Values from experiment

Hg2Mn2SF6 (pyrochlore, Fd-3m, Z = 8, powder) | experimental | conventional cell volume 1315 Å³
CdH12C4S4N6O2 (P-1, 29 atoms per cell, 293 K, diffraction) | experimental | conventional cell volume 355.7 Å³
Sr2Mn2O5 (Pbam, Z = 2, diffraction) | experimental | conventional cell volume 226.5 Å³
RbLaS2 (R-3m, hexagonal axes, 12 atoms per cell, Guinier powder diffraction) | experimental | conventional cell volume 365.2 Å³
Pr6Mg23C (Fm-3m, 120 atoms per cell, 298 K, diffraction) | experimental | conventional cell volume 3043 Å³
VBe2 (MgZn2 type (C14), P63/mmc, Z = 4) | experimental | conventional cell volume 119 Å³
V3Si (Cr3Si type, Pm-3n, 8 atoms per cell) | experimental | conventional cell volume 105.6 Å³
Na4Cd2Si3O10 (C2/c, Z = 4, diffraction) | experimental | conventional cell volume 1006 Å³